Task: give the experimental result for NaHF2 (R-3m, hexagonal axes, 12 atoms per cell, diffraction).
Answer: unit-cell volume 144 Å³, or 12.00 Å³ per atom

Task: give the experimental result for CH3ON5 (P-1, 20 atoms per cell, 298 K, diffraction).
Answer: unit-cell volume 175.4 Å³, or 8.77 Å³ per atom

Task: give the experimental result for Tb3Co3Ga (Cmcm, Z = 4).
Answer: unit-cell volume 540.8 Å³, or 19.31 Å³ per atom

Task: give the experimental result for NaCrSe2 (CsCl2I type, R-3m, hexagonal axes, 12 atoms per cell).
Answer: unit-cell volume 241.6 Å³, or 20.13 Å³ per atom

Task: give the experimental result for Fe3O4 (Fd-3m, Z = 8, diffraction).
Answer: unit-cell volume 588 Å³, or 10.50 Å³ per atom

Task: give the experimental result for LiCrO2 (layered, R-3m, hexagonal axes, 12 atoms per cell).
Answer: unit-cell volume 104.2 Å³, or 8.68 Å³ per atom

Task: give the experimental result for C9H6BrO (P21, 68 atoms per cell, 120 K, diffraction).
Answer: unit-cell volume 745.2 Å³, or 10.96 Å³ per atom

Task: give the experimental result for FeCO3 (siderite, R-3c, hexagonal axes, 30 atoms per cell).
Answer: unit-cell volume 292.6 Å³, or 9.75 Å³ per atom

Task: give the experimental result for C10H4I2O3 (P-1, Z = 2, 100 K, diffraction).
Answer: unit-cell volume 517.5 Å³, or 13.62 Å³ per atom

Q: What unit-cell volume has been measured for FeCO3 (R-3c, hexagonal axes, Z = 6)?
A: 291.3 Å³, or 9.71 Å³ per atom.

Q: What unit-cell volume has been measured for UAlCo (P-62m, 9 atoms per cell)?
A: 153.5 Å³, or 17.06 Å³ per atom.

Q: What unit-cell volume has been measured for NaLi3(H2N)4 (I-4, Z = 2, X-ray diffraction)?
A: 295.3 Å³, or 9.23 Å³ per atom.

Q: What unit-cell volume has been measured for PdSe2O5 (C2/c, 32 atoms per cell, 193 K, diffraction)?
A: 463.8 Å³, or 14.49 Å³ per atom.

Q: What unit-cell volume has been measured for CHO (P21/c, 48 atoms per cell, 180 K, diffraction)?
A: 469.3 Å³, or 9.78 Å³ per atom.

Q: What unit-cell volume has been measured for SrZrO3 (Pnma, 20 atoms per cell, quoted experiment)?
A: 276.6 Å³, or 13.83 Å³ per atom.

Q: What unit-cell volume has been measured for ZnSnSb2 (chalcopyrite, I-42d, 16 atoms per cell, 298 K)?
A: 493.7 Å³, or 30.86 Å³ per atom.

Task: give the experimental result for U4As6Ru7 (Im-3m, Z = 2, diffraction).
Answer: unit-cell volume 572.8 Å³, or 16.85 Å³ per atom

Q: What unit-cell volume has been measured for KHSO4 (Pbca, 112 atoms per cell, 294 K, diffraction)?
A: 1563 Å³, or 13.96 Å³ per atom.

Task: give the experimental result for La(FeP)2 (I4/mmm, Z = 2, 295 K).
Answer: unit-cell volume 162.1 Å³, or 16.21 Å³ per atom

Task: give the experimental result for ZnO (wurtzite, P63mc, 4 atoms per cell).
Answer: unit-cell volume 47.24 Å³, or 11.81 Å³ per atom

Task: give the experimental result for CePd2P2 (ThCr2Si2 type, I4/mmm, 10 atoms per cell, X-ray powder diffraction).
Answer: unit-cell volume 170.8 Å³, or 17.08 Å³ per atom

Task: give the experimental result for GdB2Rh3 (P6/mmm, Z = 1, polycrystal, powder X-ray diffraction).
Answer: unit-cell volume 78.96 Å³, or 13.16 Å³ per atom

Q: What unit-cell volume has been measured for Fe23Yb6 (Mn23Th6 type, Fm-3m, 116 atoms per cell)?
A: 1704 Å³, or 14.69 Å³ per atom.

Task: give the experimental result for CsCu2I3 (Cmcm, Z = 4, diffraction).
Answer: unit-cell volume 838.6 Å³, or 34.94 Å³ per atom